Task: estimate the r²SCAN result for tetragonal FeNi3 (space group P4/mmm, tetragonal).
Answer: highest magnetic moment on any atom 2.96 Bohr magnetons, magnetization 1.33 T, magnitude of the spin polarization at the Fermi level 75 % and energy advantage of parallel spin alignment over the best alternative arrangement 33 meV per magnetic atom
Experimentally, FeNi3 (Cu3Au type, Pm-3m) has an ordered moment of 2.99 μB (for Fe, ordered state). Experimentally, FeNi3 (fcc) has a saturation magnetisation of 1.265 T (300 K).

Q: What does r²SCAN give for cubic MnIrBe2 (space group Fm-3m, cubic)?
A: The highest magnetic moment on any atom is 3.35 Bohr magnetons, the magnetization is 0.00 T, the magnitude of the spin polarization at the Fermi level is 0.00 % and the energy advantage of parallel spin alignment over the best alternative arrangement is -27 meV per magnetic atom.

Task: estimate the r2SCAN+U result for orthorhombic InMoO3 (space group Pnma, orthorhombic).
Answer: highest magnetic moment on any atom 1.71 Bohr magnetons, magnetization 0.00 T and energy advantage of parallel spin alignment over the best alternative arrangement -48 meV per magnetic atom

Task: estimate the r2SCAN+U result for triclinic V4O7F5 (space group P1, triclinic).
Answer: highest magnetic moment on any atom 0.63 Bohr magnetons, magnetization 0.00 T and energy advantage of parallel spin alignment over the best alternative arrangement -18 meV per magnetic atom

Task: estimate the r2SCAN+U result for rhombohedral NaV3(SO4)2(OH)6 (space group R-3m, rhombohedral) (remark: the magnetic order is undecided).
Answer: highest magnetic moment on any atom 1.56 Bohr magnetons, magnetization 0.27 T and energy advantage of parallel spin alignment over the best alternative arrangement 0.0 meV per magnetic atom

Q: What does r²SCAN give for tetragonal K2V3O8 (space group P4bm, tetragonal) (remark: the magnetic order is undecided)?
A: The highest magnetic moment on any atom is 0.61 Bohr magnetons, the magnetization is 0.06 T and the energy advantage of parallel spin alignment over the best alternative arrangement is 0.0 meV per magnetic atom.
As measured, K2V3O8 (P4bm) has an ordered moment of 0.72 μB (single crystal, for V, 1.6 K, single-crystal neutron diffraction).

Task: estimate the r2SCAN+U result for triclinic MgVO3 (space group P-1, triclinic).
Answer: highest magnetic moment on any atom 0.75 Bohr magnetons, magnetization 0.00 T and energy advantage of parallel spin alignment over the best alternative arrangement -9 meV per magnetic atom

Task: estimate the r²SCAN result for orthorhombic Mn2N3 (space group Cmc21, orthorhombic) (remark: the magnetic order is undecided).
Answer: highest magnetic moment on any atom 2.04 Bohr magnetons, magnetization 0.00 T, magnitude of the spin polarization at the Fermi level 0.00 % and energy advantage of parallel spin alignment over the best alternative arrangement -2 meV per magnetic atom

Task: estimate the r²SCAN result for trigonal CdMnS2 (space group P3m1, trigonal).
Answer: highest magnetic moment on any atom 4.20 Bohr magnetons, magnetization 0.00 T and energy advantage of parallel spin alignment over the best alternative arrangement -83 meV per magnetic atom

Task: estimate the r²SCAN result for Y3CN (space group C2/m) (remark: the magnetic order is undecided).
Answer: highest magnetic moment on any atom 0.02 Bohr magnetons, magnetization 0.02 T and magnitude of the spin polarization at the Fermi level 48 %

Q: What does HSE06+D3 give for Y2FeS5 (space group P21/c)?
A: The highest magnetic moment on any atom is 3.73 Bohr magnetons, the magnetization is 0.00 T and the energy advantage of parallel spin alignment over the best alternative arrangement is -160 meV per magnetic atom.

Task: estimate the r²SCAN result for tetragonal W2MnB2 (space group P4/mbm, tetragonal).
Answer: highest magnetic moment on any atom 2.43 Bohr magnetons, magnetization 0.00 T, magnitude of the spin polarization at the Fermi level 0.00 % and energy advantage of parallel spin alignment over the best alternative arrangement -37 meV per magnetic atom

Q: What does r²SCAN give for Al2RhO5 (space group P21/c) (remark: the magnetic order is undecided)?
A: The highest magnetic moment on any atom is 0.42 Bohr magnetons, the magnetization is 0.16 T, the magnitude of the spin polarization at the Fermi level is 91 % and the energy advantage of parallel spin alignment over the best alternative arrangement is -0.2 meV per magnetic atom.

Q: What does r²SCAN give for MgCoGa2 (space group I4/mmm)?
A: The highest magnetic moment on any atom is 1.23 Bohr magnetons, the magnetization is 0.00 T, the magnitude of the spin polarization at the Fermi level is 0.00 % and the energy advantage of parallel spin alignment over the best alternative arrangement is -31 meV per magnetic atom.

Q: What does r²SCAN give for tetragonal CoZn4 (space group I4/m, tetragonal)?
A: The highest magnetic moment on any atom is 1.27 Bohr magnetons, the magnetization is 0.18 T, the magnitude of the spin polarization at the Fermi level is 63 % and the energy advantage of parallel spin alignment over the best alternative arrangement is 56 meV per magnetic atom.

Q: What does r2SCAN+U give for triclinic LiV4O5F7 (space group P1, triclinic) (remark: the magnetic order is undecided)?
A: The highest magnetic moment on any atom is 0.81 Bohr magnetons, the magnetization is 0.24 T and the energy advantage of parallel spin alignment over the best alternative arrangement is 1 meV per magnetic atom.

Task: estimate the r²SCAN result for rhombohedral Fe4Be21B3 (space group R-3m, rhombohedral) (remark: the magnetic order is undecided).
Answer: highest magnetic moment on any atom 2.47 Bohr magnetons, magnetization 0.16 T, magnitude of the spin polarization at the Fermi level 3 % and energy advantage of parallel spin alignment over the best alternative arrangement 15 meV per magnetic atom

Task: estimate the r²SCAN result for Chevrel LiMo6Se8 (remark: the magnetic order is undecided).
Answer: highest magnetic moment on any atom 0.05 Bohr magnetons, magnetization 0.02 T, magnitude of the spin polarization at the Fermi level 10 % and energy advantage of parallel spin alignment over the best alternative arrangement 0.0 meV per magnetic atom

Q: What does r²SCAN give for orthorhombic CaEu2Ag2 (space group Cmmm, orthorhombic)?
A: The highest magnetic moment on any atom is 6.92 Bohr magnetons, the magnetization is 0.00 T, the magnitude of the spin polarization at the Fermi level is 0.00 % and the energy advantage of parallel spin alignment over the best alternative arrangement is -11 meV per magnetic atom.

Task: estimate the r²SCAN result for NiAs-type manganese selenide (space group P63/mmc, hexagonal).
Answer: highest magnetic moment on any atom 4.33 Bohr magnetons, magnetization 0.00 T and energy advantage of parallel spin alignment over the best alternative arrangement -179 meV per magnetic atom

Task: estimate the r²SCAN result for triclinic Ca4ReN4 (space group P-1, triclinic).
Answer: highest magnetic moment on any atom 0.16 Bohr magnetons, magnetization 0.00 T and energy advantage of parallel spin alignment over the best alternative arrangement -24 meV per magnetic atom

Task: estimate the r²SCAN result for Sc15W8Ru24N12 (space group P-3) (remark: the magnetic order is undecided).
Answer: highest magnetic moment on any atom 0.30 Bohr magnetons, magnetization 0.00 T, magnitude of the spin polarization at the Fermi level 0.00 % and energy advantage of parallel spin alignment over the best alternative arrangement -3 meV per magnetic atom

Q: What does r²SCAN give for NaTi2O4 (space group Pnma) (remark: the magnetic order is undecided)?
A: The highest magnetic moment on any atom is 0.35 Bohr magnetons, the magnetization is 0.16 T, the magnitude of the spin polarization at the Fermi level is 100 % and the energy advantage of parallel spin alignment over the best alternative arrangement is 3 meV per magnetic atom.

Task: estimate the PBE0 result for monoclinic Ba7YbO2(O2)7 (space group Cm, monoclinic) (remark: the magnetic order is undecided).
Answer: highest magnetic moment on any atom 0.98 Bohr magnetons, magnetization 0.06 T and energy advantage of parallel spin alignment over the best alternative arrangement 0.0 meV per magnetic atom

Q: What does r²SCAN give for Zr3Co3GaSi2 (space group Pnma)?
A: The highest magnetic moment on any atom is 1.17 Bohr magnetons, the magnetization is 0.00 T, the magnitude of the spin polarization at the Fermi level is 0.00 % and the energy advantage of parallel spin alignment over the best alternative arrangement is -44 meV per magnetic atom.

Task: estimate the r²SCAN result for rhombohedral NiRh2ZrO6 (space group R3, rhombohedral).
Answer: highest magnetic moment on any atom 1.57 Bohr magnetons, magnetization 0.21 T and energy advantage of parallel spin alignment over the best alternative arrangement 3 meV per magnetic atom

Q: What does r2SCAN+rVV10 give for rhombohedral U2SbTe (space group R-3m, rhombohedral)?
A: The highest magnetic moment on any atom is 2.63 Bohr magnetons, the magnetization is 0.56 T, the magnitude of the spin polarization at the Fermi level is 36 % and the energy advantage of parallel spin alignment over the best alternative arrangement is 26 meV per magnetic atom.

Q: What does r²SCAN give for trigonal Be35RhO36 (space group P3m1, trigonal)?
A: The highest magnetic moment on any atom is 1.67 Bohr magnetons, the magnetization is 0.00 T and the energy advantage of parallel spin alignment over the best alternative arrangement is -2 meV per magnetic atom.

Q: What does r²SCAN give for orthorhombic KFeO2 (potassium ferrite) (space group Pbca, orthorhombic)?
A: The highest magnetic moment on any atom is 3.50 Bohr magnetons, the magnetization is 0.00 T and the energy advantage of parallel spin alignment over the best alternative arrangement is -449 meV per magnetic atom.
Measurements on it find an ordered moment of 3.91 μB (for Fe).

Task: estimate the HSE result for monoclinic HfV2O6 (space group C2/m, monoclinic) (remark: the magnetic order is undecided).
Answer: highest magnetic moment on any atom 0.72 Bohr magnetons, magnetization 0.00 T and energy advantage of parallel spin alignment over the best alternative arrangement -1 meV per magnetic atom

Task: estimate the r2SCAN+rVV10 result for orthorhombic Fe5Ir3 (space group Cmmm, orthorhombic).
Answer: highest magnetic moment on any atom 3.28 Bohr magnetons, magnetization 2.06 T, magnitude of the spin polarization at the Fermi level 39 % and energy advantage of parallel spin alignment over the best alternative arrangement 111 meV per magnetic atom

Task: estimate the HSE result for Mn2TiO4 (space group P4322).
Answer: highest magnetic moment on any atom 4.20 Bohr magnetons, magnetization 0.00 T and energy advantage of parallel spin alignment over the best alternative arrangement -51 meV per magnetic atom
As measured, it has an ordered moment of 4.9 μB (α, for Mn, Mn I site, neutron diffraction). As measured, Mn2TiO4 (inverse spinel, Fd-3m) has a saturation moment per atom of 0.071 μB (0 K).